Simulation summary

* Na3Mn3CrS8 (space group R-3m, No. 166): r²SCAN 3d-projected local density of states at the Fermi level per eV per manganese atom 0.49, 3d-projected local density of states at the Fermi level per eV per chromium atom 0.13, 3p-projected local density of states at the Fermi level per eV per sulfur atom 0.33
* BaYLi2 (space group P4/mmm, No. 123): SevenNet-l3i5 (machine-learned potential) max. Γ phonon freq. (computed cell) 253.5 cm⁻¹
* amorphous Zr–Y–Ti–O (20.9 at.% Zr, 12.4 at.% Y, 2.1 at.% Ti and 64.6 at.% O): r²SCAN+rVV10 (remark: a learned potential made the glass; this method failed its lab check; its conductivities tend to be low) Allen-Feldman thermal conductivity at 100 K 0.497 W/mK, Allen-Feldman thermal conductivity at 150 K 0.702 W/mK, Allen-Feldman thermal conductivity at 200 K 0.845 W/mK, Allen-Feldman thermal conductivity at 250 K 0.942 W/mK, Allen-Feldman thermal conductivity at 400 K 1.09 W/mK, Allen-Feldman thermal conductivity at 500 K 1.13 W/mK
* C10H12As2O4 (space group P-1): r²SCAN+D4 (remark: doubtful) mh* (harmonic average over directions) 5.497 m0
* Ti3W3B4 (space group Amm2): r²SCAN color coordinate L* 78, colour parameter a* -1, b* (CIELAB color) 3, C*ab 4
* MoO(SO4) (space group P-1), (100) surface, ending in S over O, from the bulk band edges: r²SCAN+U surface electron affinity (EA) 4.4 eV
* SrNiAs (space group P-6m2, No. 187): r²SCAN unscreened Drude plasma energy 4.25 eV, lowest unscreened intraband plasma energy over electric-field directions 1.36 eV, energy of the lowest plasmon mode 13.41 eV, interband absorption edge 0.52 eV, absorptance averaged over the solar spectrum in the opaque limit 50 %, light transmittance τv of a 10 nm layer 51 %
* Sr2Cu3AgAs4 (space group P-4m2, No. 115): r²SCAN ΔHf -0.6 eV atom⁻¹
* TlRe3Se4Cl2 (space group P-1, No. 2), H interstitial, at the allowed chemical potentials that minimize its formation energy: r²SCAN+rVV10 with HSE06 band edges formation energy with the Fermi level at midgap 1.88 eV
* monoclinic vaterite (CaCO3) (space group C2/c, No. 15): HSE calculated smallest valence-to-conduction band separation at the same k-point 7.11 eV, bandgap calculated with spin–orbit coupling (SOC) 7.06 eV
* CrSBr (space group Pmmn, No. 59): r²SCAN+rVV10 shifted to the HSE06 gap index of refraction along a at a wavelength of 589 nm 2.84, index of refraction along b at a wavelength of 589 nm 3.70, refractive index along the c axis at 589 nm 2.58
* monolayer MoSe2 contacted by VTe2: r²SCAN+rVV10 work of adhesion W_adh for rigid separation 0.286 J/m², vertical distance between the monolayer and the surface 3.67 Å, WF of the contact 4.84 eV, vacuum level change (sheet-covered minus bare surface) 0.0199 eV
* La2Cu2AsO2Se (space group P4mm): r²SCAN main component Vzz of the EFG tensor at Cu -1.27 ×10²¹ V/m², EFG asymmetry parameter η at the Cu site 0.99, Cu quadrupolar coupling magnitude 6.76 MHz, frequency of the uppermost Cu NQR line 3.89 MHz, main component Vzz of the EFG tensor at As -13.3 ×10²¹ V/m², EFG asymmetry parameter η at the As site 0.00
* RuOF (space group P42/m, No. 84): r²SCAN shifted to the HSE06 gap long-wavelength limit of the optical refractive index n∞ 3.14, high-frequency dielectric constant 9.89, index of refraction at 589 nm 2.48, optical birefringence (λ → ∞) 0.172, optical anisotropy Δn (589 nm) 1.107, energy at which direct absorption first reaches 1 per micrometre 1.78 eV
* C2H3KS3 (space group P21/c, No. 14): r²SCAN+rVV10 G 6.3 GPa, Young modulus 16.0 GPa, Poisson's ratio ν 0.28, theoretical density 1.72 g/cm3, bulk modulus B 12.0 GPa, elastic anisotropy (universal index) 0.52
* Sr3Ag9Zn2 (space group Immm, No. 71): r²SCAN occupation n_4d per Ag atom 9.9, DOS-weighted average of E − EF over occupied Ag 4d states -4.96 eV, occupation n_3d per Zn atom 10, DOS-weighted average of E − EF over occupied Zn 3d states -7.61 eV
* Cu2HfTe2Se (space group C2/m, No. 12): r²SCAN (remark: without LO-TO splitting) highest phonon wavenumber at q = 0 (without LO–TO splitting) 219 cm⁻¹
* SnO(1 1 0) surface (space group Cmce, No. 64), top layer O, then Sn, pattern: 2 of 2 that end so, from the bulk band edges: r²SCAN+rVV10 surface ionisation energy 5.0 eV [lab value: SnO (P4/nmm): surface ionisation energy 4.65 eV (film, p-type, measured in air, photoelectron spectroscopy in air)]
* alabandite (MnS): r²SCAN maximum spin moment within an atomic sphere 4.30 Bohr magnetons [lab value: ordered moment 5 μB (α, for Mn, low temperature, neutron diffraction)]
* Cm6ReO12 (space group R-3, No. 148): r²SCAN energy above the hull (EAH) 5 meV/atom, cohesive energy (E_coh) 6.57 eV atom⁻¹, theoretical density 11.02 g/cm3, net magnetic moment 0.00 μB per formula unit, SOC-corrected formation energy -3.160 eV atom⁻¹
* SrGeO3 (space group P21/c): HSE calculated smallest valence-to-conduction band separation at the same k-point 5.27 eV, bandgap calculated with spin–orbit coupling (SOC) 5.22 eV [lab value: SrGeO3 (cubic perovskite, Pm-3m): smallest direct gap 3.5 eV, band gap 2.7 eV]
* BiTeO4 (space group Cc): r²SCAN shifted to the HSE06 gap index of refraction along b at a wavelength of 589 nm 2.28, refractive index (589 nm, 3° from c) 2.28, refractive index at 589 nm nearly normal to the bc plane 2.39
* CdZnGaAl2 (space group I4mm, No. 107): PBEsol+D3 calculated band gap Eg 0.0 eV
* RbLi4Zn3F12 (space group Im-3): r²SCAN calculated Eg (insulating spin channel) 6.10 eV